HSE06+D3(BJ) gives VSnPtSe6 (vanadium tin platinum selenide) in Cm (↑↓↑↓ spin stacking of (001) planes) a net spin moment of 0.0 μ_B/atom.
r2SCAN+rVV10 gives C12H8CoN10 in C2/m a net spin moment of 0.0 μ_B/atom.
r2SCAN+rVV10 gives Li7BiS2 (lithium bismuth sulfide) in I41/amd a net spin moment of 0.0 μ_B/atom.
r2SCAN meta-GGA predicts that double perovskite Ba2LuRuO6 has a net spin moment of 0.0 μ_B/atom.
HSE06 hybrid DFT gives AgMnS2 (silver manganese sulfide) in P63/mmc (lattice parameters set to AgNiS2 values) a net spin moment of 0.5 μ_B/atom.
r2SCAN meta-GGA predicts that Ce5ON4 in Immm has a net spin moment of 0.0 μ_B/atom.
r2SCAN meta-GGA predicts that the V-Mn-Co compound VMn5Co6 in Cmmm has a net spin moment of 1.8 μ_B/atom.
r2SCAN+rVV10 gives C12H12CoN10O10S2 in P-1 a net spin moment of 0.1 μ_B/atom.
r2SCAN meta-GGA predicts that skutterudite Sn3Ir2Se3 has a net spin moment of 0.0 μ_B/atom.
r2SCAN meta-GGA gives Ta5Sn2C4 in P-3m1 a net spin moment of 0.0 μ_B/atom.
r2SCAN meta-GGA predicts that V5Fe10Ga4Si (vanadium iron gallium silicide) in I4/m has a net spin moment of 0.0 μ_B/atom.
r2SCAN meta-GGA predicts that TlCu(SeO4)2 in R-3 has a net spin moment of 0.2 μ_B/atom.
r2SCAN meta-GGA gives YMn2H (yttrium manganese hydride) in C2 a net spin moment of 0.0 μ_B/atom.
r2SCAN+U+rVV10 predicts that CoSbO2(PO4) in P1 has a net spin moment of 0.0 μ_B/atom.
r2SCAN meta-GGA predicts that Ca7YPd8 in Pm-3m has a net spin moment of 0.0 μ_B/atom.
HSE06 hybrid DFT predicts that CuMnO2 (copper manganese oxide) in P-1 (uniaxially strained by -1% along [100]) has a net spin moment of 0.0 μ_B/atom.
r2SCAN meta-GGA predicts that KCaCd2F8 (potassium calcium cadmium fluoride) in Pmmm has a net spin moment of 0.1 μ_B/atom.
r2SCAN meta-GGA gives the Gd-Co-Al compound GdCoAl4 in Pmma a net spin moment of 0.0 μ_B/atom.
r2SCAN+rVV10 predicts that Tl2UNpS6 (thallium uranium neptunium sulfide) in P21/c has a net spin moment of 0.3 μ_B/atom.
HSE06 hybrid DFT predicts that a (001) slab of V2TiO5 (vanadium titanium oxide) in Cmcm (4.9 Å slab) has a net spin moment of 0.5 μ_B/atom.
r2SCAN+D4 gives A15 Cr3Ga in Pm-3n (remark: in its own antiferromagnetic order) a net spin moment of 0.0 μ_B/atom.
r2SCAN+rVV10 gives CuMnTe4 (copper manganese telluride) in P21/c a net spin moment of 0.7 μ_B/atom.
r2SCAN+U+rVV10 predicts that RbCoMnCl6 in P1 has a net spin moment of 0.0 μ_B/atom.
r2SCAN meta-GGA predicts that Zr2V4Al3N3 (zirconium vanadium aluminum nitride) in C2/c has a net spin moment of 0.0 μ_B/atom.
r2SCAN+rVV10 gives Cs4VS4 (cesium vanadium sulfide) in P42/nmc (remark: the magnetic order is undecided) a net spin moment of 0.1 μ_B/atom.
r2SCAN+U gives Ba2CuMnAl2F14 in C2/c a net spin moment of 0.2 μ_B/atom.
r2SCAN meta-GGA gives Li2Ni2B (lithium nickel boride) in P4/mbm a net spin moment of 0.0 μ_B/atom.
r2SCAN meta-GGA gives Cs6NbF12 (cesium niobium fluoride) in R-3 a net spin moment of 0.1 μ_B/atom.
r2SCAN+U gives Li2V3O5 in P-1 a net spin moment of 0.0 μ_B/atom.
r2SCAN+U gives FePd3O6 (iron palladium oxide) in Cmmm a net spin moment of 0.0 μ_B/atom.
HSE06 hybrid DFT predicts that NaZn2GaTe4 in I-42m has a net spin moment of 0.0 μ_B/atom.
r2SCAN meta-GGA gives the Co-Cr-Ga compound Co2CrGa in Fm-3m a net spin moment of 0.8 μ_B/atom. In the lab, Co2CrGa (Fm-3m) shows a saturation moment per atom of 0.7525 μB.